First-principles data

formula	space group	case	method	remark	result	lab value
CaPd2In2	P21/m	-	r2SCAN	-	incompressibility 77 GPa	-
AgNb(PO<sub>4</sub>)<sub>2</sub>	No. 12	hole carriers	r2SCAN + SOC	The holes are so heavy that they may hop rather than move in bands, which the calculation assumes	300 K Seebeck coefficient when doped to 1e+18 carriers per cubic centimeter 780 uV/K; 300 K Seebeck coefficient when doped to 1e+19 carriers per cubic centimeter 582 uV/K; 300 K Seebeck coefficient when doped to 1e+20 carriers per cubic centimeter 383 uV/K; 300 K Seebeck coefficient when doped to 1e+21 carriers per cubic centimeter 185 uV/K	-
La<sub>4</sub>Zn<sub>4</sub>Al<sub>3</sub>In	No. 6	under uniaxial strain of -2.25% in the [100] direction	HISS	-	average DOS within approximately ±0.4 eV of the Fermi level 0.410 states/eV per atom; E(ε) − E(0) 3.720 meV atom⁻¹; axial stress under uniaxial loading (tensile positive) -2.261 GPa	-
Ta<sub>2</sub>CrMn<sub>3</sub>	No. 166	-	r2SCAN	-	elastic stiffness C11 343 GPa; elastic stiffness C12 66.6 GPa; elastic stiffness C13 81.3 GPa; elastic stiffness C33 317 GPa; elastic stiffness C44 105 GPa; elastic stiffness C14 6.2 GPa	-
Cd(OH)Cl	No. 186	-	HSE06	-	theoretical smallest direct gap 4.06 eV; theoretical band gap including spin-orbit coupling 4.06 eV	-
C<sub>16</sub>H<sub>11</sub>BrN<sub>2</sub>O<sub>3</sub>	No. 2	-	r2SCAN+rVV10	-	hole effective mass at 16° from the b axis 2.9 mₑ; effective mass of holes at 14° to the ab-plane normal 3.4 mₑ; hole effective mass at 18° from the a* axis 9.2 mₑ	-
Na<sub>2</sub>MgGeTe<sub>4</sub>	No. 121	-	LDA	doubtful: it includes the strain energy of another functional's geometry	formation energy from the elements -0.56 eV per atom	-
MgPd<sub>3</sub>B	No. 127	-	r2SCAN	-	ε<sub>2</sub> at 3 eV excluding the intraband (Drude) term 11; ε<sub>2</sub> at 5 eV excluding the intraband (Drude) term 5.7	-
VCrB2	Amm2	-	HSE06	-	volume 8.4 A^3/atom	-
Sr<sub>2</sub>FeTaO<sub>6</sub>	No. 14	temperature: 600 K	r2SCAN+U	-	wavenumber below which vibrational modes carry 50% of the heat current 104 cm⁻¹; wavenumber below which vibrational modes carry 90% of the heat current 378 cm⁻¹	-
Sc<sub>3</sub>SnB	No. 221	-	the RPA on the volume (on r2SCAN's orbitals)	-	RPA equilibrium volume 19.84 A^3/atom	volume = 19.10 Å³/atom (diffraction)
P63/m LaBr3(10-10) on P-3m1 Cs2PtC2(10-10)	-	-	r2SCAN+rVV10	-	work of separation W<sub>sep</sub> 0.22 J/m2; shortest distance across the interface 3.50 Å; interface dipole potential 2.24 eV	-
Ga2O3	Pbcn	-	HSE06	-	theoretical electronic band gap 4.32 eV	Ga2O3 (β, C2/m): band gap = 4.6 eV
Pm-3m CsPbF3(100) on P-3m1 SnSe2(0001)	-	-	r2SCAN+rVV10 with HSE06 band edges	-	ΔE<sub>v</sub> (film relative to the substrate) 1.22 eV	-
K<sub>3</sub>Tl<sub>2</sub>NpS<sub>6</sub>	No. 12	-	r2SCAN+rVV10	-	Tl 6s projected DOS at the Fermi level (states/eV per Tl atom) 0.89; Tl 6p projected DOS at the Fermi level (states/eV per Tl atom) 0.016; Np 6d projected DOS at the Fermi level (states/eV per Np atom) 0.63; Np 5f projected DOS at the Fermi level (states/eV per Np atom) 0.44; S 3p projected DOS at the Fermi level (states/eV per S atom) 0.31	-
Mg2SnGeN4	Pmn21	Sn vacancy	r2SCAN with HSE06 band edges	further charges may be stable	trap level E<sub>t</sub> − E<sub>v</sub> (+1/0) 1.82 eV; trap depth E<sub>c</sub> − E<sub>t</sub> (+1/0) 0.91 eV; trap level E<sub>t</sub> − E<sub>v</sub> (0/-1) 2.10 eV; trap depth E<sub>c</sub> − E<sub>t</sub> (0/-1) 0.63 eV; trap level E<sub>t</sub> − E<sub>v</sub> (-1/-2) 2.12 eV; trap depth E<sub>c</sub> − E<sub>t</sub> (-1/-2) 0.61 eV	-
Cs<sub>2</sub>NaV<sub>3</sub>F<sub>12</sub>	No. 148	-	HSE06	-	largest absolute integrated magnetization in any V atomic sphere 1.51 μB	-
Si4C3Ge	Pmm2	N substituting for C (site 2 of 2), 1 in 12	LDA	-	average DOS within approximately ±0.4 eV of the Fermi level 0.093 states/eV per atom	-
SrCaZnN<sub>2</sub>	No. 107	-	SevenNet-l3i5 (machine-learned potential)	-	formation energy from the elements -0.64 eV per atom	-
a-Si<sub>36.36</sub>N<sub>18.18</sub>O<sub>45.45</sub> (at.%)	-	Bi<sub>Si</sub>, ⟨…⟩ over sites	r2SCAN	the same calculation in HSE06 failed its lab check in oxides; a learned potential made the glass	trap level E<sub>t</sub> − E<sub>v</sub> (+1/0) 0.03 eV; trap level E<sub>t</sub> − E<sub>v</sub> (0/-1) 0.95 eV; trap level E<sub>t</sub> − E<sub>v</sub> (-1/-2) 4.25 eV	-
Ti4ZnCoN2	Amm2	-	HISS	-	average DOS within approximately ±0.4 eV of the Fermi level 0.370 states/eV per atom	-
Li<sub>2</sub>BaCaAs<sub>2</sub>	No. 164	-	HSE06	without LO-TO splitting	ω<sub>max</sub>(Γ) 390 cm⁻¹	-
ZrNiSi	F-43m	-	r2SCANh	-	magnetic moment per atom 0.00 Bohr magnetons per atom	-
SrAg<sub>2</sub>O<sub>2</sub>	No. 141	-	r2SCAN	-	energy above the convex hull 49 meV atom⁻¹; cohesive energy per atom 3.92 eV per atom; theoretical density 6.68 g/cm^3	-